Task: estimate the PBEsol result for tetragonal YPS₄ (I4̄, #82).
Answer: static k value 13.7

Task: estimate the r²SCAN result for tetragonal YbNi₂GeP (I4mm, #107).
Answer: r2SCAN resistivity of a square wire of width 8 nm at 300 K 21.2 μΩ·cm

Task: estimate the PBE result for tetragonal CsFeS₂ (I4̄2d, #122).
Answer: crystallographic density Dx 3.65 g/cc, E_compound − E_competing phases 102 meV/atom and cohesive energy of the solid 3.74 eV atom⁻¹
In experiments on CsFeS2 (Immm), the density is 3.64 g/cm³ (X-ray density, X-ray diffraction).

Task: estimate the r²SCAN result for rhombohedral Lu₂O₃ (R3̄c, #167).
Answer: bulk elastic modulus 165 GPa
In the lab, Lu2O3 (Ia-3) shows a bulk modulus of 139 GPa (293 K).

Q: What does r²SCAN give for Sm₂Hf₂O₇ pyrochlore (remark: 4f moments left out)?
A: The magnetization M is 0.00 μ_B/atom.

Task: estimate the LDA result for orthorhombic Mg₃CdS₄ (Pmn2₁, #31) (compare: mixture).
Answer: calculated LDA band gap 2.72 eV

Q: What does PBEsol give for tetragonal Sr₂TiN₂Br₂ (I4/mmm, #139) (at 20 gigapascals)?
A: The calculated band gap is 0.22 eV.

Task: estimate the r²SCAN result for orthorhombic LiMg₅TaO₈ (Immm, #71).
Answer: volume per atom 10.3 Å3/atom

Q: What does HSE06@PBE give for Rb2NaInF6 (Fm-3m) (on the lattice of Cs2NaInF6)?
A: The calculated direct band gap is 7.501 eV.

Q: What does HSE06 give for a sheet of VPO₃ (bilayer, parallel stacking, O above subsurface O) (remark: doubtful: the cells may be in different spin or electronic states, so their differences needn't come from the stated change)?
A: The electron affinity is 3.23 eV.

Task: estimate the r²SCAN result for rhombohedral Tb₂S₃ (R3̄c, #167).
Answer: formation enthalpy -2.40 eV atom⁻¹

Task: estimate the r²SCAN result for GaAl4Sb5O20 (I41md).
Answer: calculated band gap 2.23 eV

Q: What does HSE06 give for brownmillerite-type Ca₂Al₂O₅?
A: The volume per atom is 11.3 Å3/atom.

Task: estimate the r²SCAN result for RhVO4 (Cm).
Answer: formation enthalpy -1.83 eV atom⁻¹

Q: What does r²SCAN give for NaBO2 (I-42d)?
A: The magnetization M is 0.00 μ_B/atom.

Q: What does PBEsol give for fluorite-type HgF₂?
A: The Voigt–Reuss–Hill shear modulus is 13.86 GPa, the E_VRH is 39.77 GPa, the single-crystal elastic constant C11 is 151.7 GPa, the single-crystal elastic constant C12 is 76.69 GPa and the single-crystal elastic constant C44 is 6.04 GPa.

Q: What does PBEsol give for wurtzite ZnS (P63mc) (at 5 GPa)?
A: The unit cell dimension a is 3.711 Å, the c is 6.104 Å, the crystallographic density Dx is 4.446 g/cc, the average nearest-neighbor distance ⟨dNN⟩ is 2.278 Å, the min. Zn–1NN distance is 2.278 Å and the first-shell Zn bond distance (max.) is 2.279 Å.
As measured, ZnS (wurtzite 2H, P63mc) at ambient pressure has a = 3.81, c = 6.24 Å and a density of 4.09 g/cm³ (X-ray density).

Q: What does HSE06@PBE give for a sheet of Sn₂PtS₃Se₃ (remark: doubtful)?
A: The electron affinity is 4.39 eV.

Task: estimate the RPBE result for monoclinic SrAl₂O₄ (compare: elements).
Answer: V_RPBE 14.64 Å3/atom and energy of formation E_f at the RPBE level -2.885 eV atom⁻¹
Experiment gives it a volume of 13.71 Å³/atom (diffraction) and a formation enthalpy of -2338.9 kJ/mol (α, 298 K).

Q: What does PBE give for rocksalt PbTe (+0.75% (001) biaxial strain)?
A: The volume per atom is 35.7 Å3/atom.
Experimentally, unstrained PbTe (Fm-3m) has a volume of 33.60 Å³/atom (diffraction).

Task: estimate the PBEsol result for tetragonal MoGeSi(100) surface (I4mm, #107) (slab thickness = 8.2 Å) (remark: doubtful: it includes the strain energy of another functional's geometry).
Answer: E_surf 2.52 J m-2

Q: What does r2SCAN+U+rVV10 give for monoclinic WHICl (P2₁/m, #11)?
A: The magnetization M is 0.00 μ_B/atom.

Q: What does r²SCAN give for monoclinic K₂SiSe₃ (C2/m, #12)?
A: The formation enthalpy is -1.14 eV atom⁻¹.

Task: estimate the PBEsol+D3 result for In4SeS3 (P1).
Answer: hole effective mass mh* harmonically averaged over directions 0.343 m_0